Calculated properties

With r2SCAN, we obtain for La₄Si₂O₇S₃ (space group I4₁/amd) a rms displacement along one axis at 0 K (La) of 0.034 Å, a rms displacement along one axis at 0 K (Si) of 0.041 Å, a rms displacement along one axis at 0 K (O) of 0.057 Å and a rms displacement along one axis at 0 K (S) of 0.056 Å. Calculations on Co₂Sc₂Si₂C (space group C2/m) with r2SCAN yield an energy of formation of -0.66 eV per atom. Calculations on rhombohedral Ni₃Se₂(101̄1) covered by hexagonal BaAg₅(0001) with r²SCAN+rVV10 yield a work of separation of 1.45 J/m², a shortest distance across of 2.60 Å and a contact potential of -1.69 eV. With PET-MAD-S 1.6 (machine-learned potential), we obtain for stannite copper cadmium tin selenide (remark: without LO-TO splitting) a top optical phonon of 217 cm⁻¹. Calculations on ScGaAl (space group P-6m2) with PBEsol yield an energy of formation of -0.57 eV per atom. With PBEsol, we obtain for CuGe₂O₅ (space group P1̄) a net moment of 0.12 μB per atom. With r²SCAN+rVV10, we obtain for C16H20Cl2CuN4O10 (space group P-1) an effective density of valence states at 300 K of 5.9e+20 per cm³, a distance to the next valence band of its spin of 0.65 eV and a distance to the valence top of the other spin of 0.60 eV. With r²SCAN+rVV10, we obtain for calcium chlorite (space group Ccce) an elastic constant (C11) of 103 GPa, an elastic constant (C12) of 16.7 GPa, an elastic constant (C13) of 42.6 GPa, an elastic constant (C22) of 38.8 GPa, an elastic constant (C23) of 18.5 GPa and an elastic constant (C33) of 95.5 GPa. Calculations on In₂NbTi (space group P4/mmm) with r2SCAN yield a mean Bader charge (Ti) of 1.01 e, a mean Bader charge (Nb) of 0.20 e and a mean Bader charge (In) of -0.61 e. With r2SCAN, we obtain for Fe₂Ba₃O₅Te (space group P4/mmm) a calculated least direct gap of 0.52 eV and a calculated band gap with spin-orbit coupling of 0.28 eV. Calculations on Pd(001)/NaTaO₃(120) with r²SCAN+rVV10 (remark: this method failed a lab check: a work of adhesion's change between two substrates) yield a work of separation of 0.93 J/m², a work of adhesion (at most twice the metal's surface energy) of 0.93 J/m² and a contact angle of 124 degrees. Calculations on UKS₃ (space group P6₃/mmc) with an independent-particle absorption spectrum (r²SCAN, shifted to HSE06's gap) yield a calculated height of the onset of absorption above the band gap of 0.21 eV, a birefringence at 589 nm of 0.539 and a refractive index at 589 nm of 3.15. With r2SCAN, we obtain for Cu₄PdSb (space group F4̄3m) (under +3.38% shear between [001] and [110]) a lowest optical phonon at the zone centre (negative if imaginary) of 32.80 cm⁻¹. With r²SCAN+rVV10, we obtain for BaIrB (space group P4/nmm) a field gradient's asymmetry (Ba) of 0.00, a field gradient Vzz (B) of 0.97 ×10²¹ V/m² and a field gradient's asymmetry (B) of 0.00. Calculations on Ba2Sr6RhPt (space group Fm-3m) with r2SCAN yield an electrons outside the atoms per formula unit of 0.53. Calculations on Be(0001)/Nb-terminated NbB₂(0001) with r²SCAN+rVV10 yield a work of separation of 4.66 J/m², a work of adhesion (at most twice the metal's surface energy) of 3.99 J/m², a contact angle of 0 degrees and a spacing of 1.95 Å. Calculations on CoFe₂Si (space group Immm) with r2SCAN yield a states at the Fermi level per eV per atom of its element (Fe 3d) of 0.43, a states at the Fermi level per eV per atom of its element (Co 3d) of 0.42 and a states at the Fermi level per eV per atom of its element (Si 3p) of 0.20. With r2SCAN, we obtain for Nb₆Mg₃O₁₁ (space group P3̄m1) (at T = 600 K) a lattice thermal conductivity of 7.9 W/(m K), an isotopically pure lattice thermal conductivity of 8.0 W/(m K), a lattice thermal conductivity in 100 nm grains of 5.1 W/(m K), a lattice thermal diffusivity of 2.4 mm²/s, an isochoric heat capacity of 3.25 MJ/(m³ K) and a heat capacity weighted anharmonic linewidth percent of frequency of 1.8. With HSE06, we obtain for Va_{Ag} in Al₂CuAgSe₄ (space group I4̄2m) a transition level above valence band (0/-1) of 0.14 eV and a transition level below conduction band (0/-1) of 1.60 eV. With r²SCAN+rVV10 with HSE06 band edges, we obtain for N_{S} in stibnite (antimony trisulfide) (4c position, (x, y, z) = (0.38, 0.25, 0.56), growth chemical potentials minimizing the defect's E_form) a formation energy with Fermi level in mid gap of 2.31 eV. With r²SCAN+rVV10 with HSE06 band edges, we obtain for F on O's site in alpha-SnO (space group P4/nmm) (remark: further charges may be stable) a transition level above valence band (+1/0) of 0.26 eV and a transition level below conduction band (+1/0) of 0.01 eV. Calculations on SnPd₂Y (space group Fm3̄m) (P = 10 GPa) with HSE06 yield a calculated band gap of 0.00 eV. In experiments on SnPd2Y (Fm-3m) at ambient pressure, the band gap is 0 eV (a metal, no gap). Calculations on L12 PtCo₃ with MACE-MPA-0 (machine-learned potential) yield an energy of formation of -0.06 eV per atom. With r²SCAN+rVV10, we obtain for U₃ThCs₃Se₈ (space group R3̄m) an electrons per atom (filled shells, U 5f) of 3.1, a band centre from the Fermi level (filled shells, U 5f) of -0.67 eV, an electrons per atom (filled shells, Se 4p) of 4.7 and a band centre from the Fermi level (filled shells, Se 4p) of -3.54 eV. Calculations on Hf₂FeLaN₄ (space group Cmcm) with r2SCAN yield a field gradient Vzz (Hf) of 7.02 ×10²¹ V/m², a field gradient's asymmetry (Hf) of 0.65, a quadrupole coupling size (Hf) of 572 MHz and a highest NQR line (Hf) of 117 MHz. Calculations on potassium disilicate (space group Cc) with MS2 yield a volume of 15.3 Å³ per atom. Experiment gives it a volume of 15.15 Å³/atom (150 K, diffraction). Calculations on Ir₆WTi (space group P6̄m2) with r2SCAN yield a mean Bader basin volume (Ti) of 8.3 Å³, a mean Bader basin volume (W) of 11.9 Å³ and a mean Bader basin volume (Ir) of 15.8 Å³. Calculations on Ce2N2Se (space group P-3m1) (-3% biaxial strain in the (0001) plane) with HSE06 yield a lowest optical phonon at the zone centre (negative if imaginary) of 120.2 cm⁻¹. Calculations on SnIn₃Zn₄Ba₂ (space group P4̄m2) with r2SCAN yield a calculated band gap of 0.00 eV. Calculations on CuRa₂O₃ (space group Immm) with r2SCAN yield a mean spins with what they induce (Cu) of 0.48 μB. With r2SCAN, we obtain for Ni₁₂Er₂P₇ (space group P6̄) a reflectance (450 nm) of 40 %, a reflectance (550 nm) of 46 %, a reflectance (633 nm) of 49 % and a reflectance (650 nm) of 49 %. Calculations on the NbRh–InAlP₂(001) interface with r2SCAN yield an interface energy of 0.09 J/m².